r2SCAN gives MgZnGe (space group P4/nmm) an E<sub>form</sub> of -0.12 eV atom⁻¹.
BEEF-vdW predicts that Pt<sub>2</sub>Cu<sub>3</sub>Al<sub>2</sub> (space group #160) (remark: doubtful: it includes the strain energy of another functional's geometry) has an E<sub>form</sub> of -0.21 eV atom⁻¹.
r2SCAN predicts that CePt4In (space group F-43m) has an E<sub>form</sub> of -0.88 eV atom⁻¹.
r2SCAN+rVV10 predicts that Cs<sub>2</sub>HgTcCl<sub>6</sub> (space group #166) has an E<sub>form</sub> of -1.50 eV atom⁻¹.
Experiment gives InBr (Cmcm) a formation enthalpy of -41.9 kcal/mol (298 K). revTPSS predicts that InBr (space group Cmcm) has an E<sub>form</sub> of -0.62 eV atom⁻¹.
Experimentally, Co2VGa (Fm-3m) has a formation enthalpy of -113.6 kJ/mol (powder, 298 K, high-temperature direct synthesis calorimetry). vdW-DF3-opt2 predicts that L21 Co<sub>2</sub>VGa has an E<sub>form</sub> of -0.30 eV atom⁻¹.
optB88-vdW gives Mg<sub>2</sub>CuInS<sub>4</sub> (space group #121) an E<sub>form</sub> of -1.19 eV atom⁻¹.
In experiments on ZnSe (F-43m), the formation enthalpy is -163 kJ/mol (298 K). HSE06 gives wurtzite zinc(II) selenide (space group #186) (remark: doubtful: it includes the strain energy of another functional's geometry) an E<sub>form</sub> of -0.86 eV atom⁻¹.
r2SCAN+rVV10 predicts that Nb2FeNi9 (space group P4/mmm) (remark: doubtful: it includes the strain energy of another functional's geometry) has an E<sub>form</sub> of -0.15 eV atom⁻¹.
r2SCAN+rVV10 predicts that Cd₂AsBr (space group I4̄2d, no. 122) has an E<sub>form</sub> of -0.44 eV atom⁻¹.
BEEF-vdW gives Sn<sub>5</sub>CdTeSe<sub>5</sub> (space group #8) (remark: doubtful: it includes the strain energy of another functional's geometry) an E<sub>form</sub> of -0.42 eV atom⁻¹.
r2SCAN predicts that MgTiSiO5 (space group P1) has an E<sub>form</sub> of -3.11 eV atom⁻¹.
r2SCAN+U predicts that a random solid solution of (Fe<sub>0.75</sub>Ga<sub>0.25</sub>)<sub>2</sub>O<sub>3</sub> (space group #167) has an E<sub>form</sub> of -1.80 eV atom⁻¹.
RPA@r2SCAN gives Zr2AlB (space group R-3m) an E<sub>form</sub> of -0.42 eV atom⁻¹.
HSE06 gives Nb10SnPb (space group C2/m) an E<sub>form</sub> of -0.09 eV atom⁻¹.
r2SCAN+rVV10 predicts that Na<sub>2</sub>Mg<sub>2</sub>(C<sub>2</sub>O<sub>4</sub>)<sub>3</sub>·2H<sub>2</sub>O (space group #14) has an E<sub>form</sub> of -1.62 eV atom⁻¹.
r2SCAN gives HfAl<sub>2</sub> (space group #227) an E<sub>form</sub> of -0.51 eV atom⁻¹.
r2SCAN gives BaRhGa<sub>2</sub> (space group #63) an E<sub>form</sub> of -0.63 eV atom⁻¹.
r2SCAN gives Yb<sub>2</sub>Mn<sub>12</sub>P<sub>7</sub> (space group #174) an E<sub>form</sub> of -0.74 eV atom⁻¹.
PBEsol gives Cr<sub>4</sub>OsGaC<sub>2</sub> (space group #187) an E<sub>form</sub> of -0.16 eV atom⁻¹.
r2SCAN predicts that AcVO<sub>3</sub> (space group #221) has an E<sub>form</sub> of -3.28 eV atom⁻¹.
When AgAsSe2 (phase not stated) is measured, the formation enthalpy is -54.4 kJ/mol (298 K, EMF). MS2 predicts that AgAsSe2 (space group R-3m) has an E<sub>form</sub> of -0.03 eV atom⁻¹.
r2SCAN gives Na2GdYO4 (space group I-4m2) an E<sub>form</sub> of -3.00 eV atom⁻¹.
HSE06+D3(BJ) predicts that As<sub>2</sub>Sb<sub>2</sub>S<sub>3</sub>Se<sub>3</sub> (space group #160) has an E<sub>form</sub> of -0.18 eV atom⁻¹.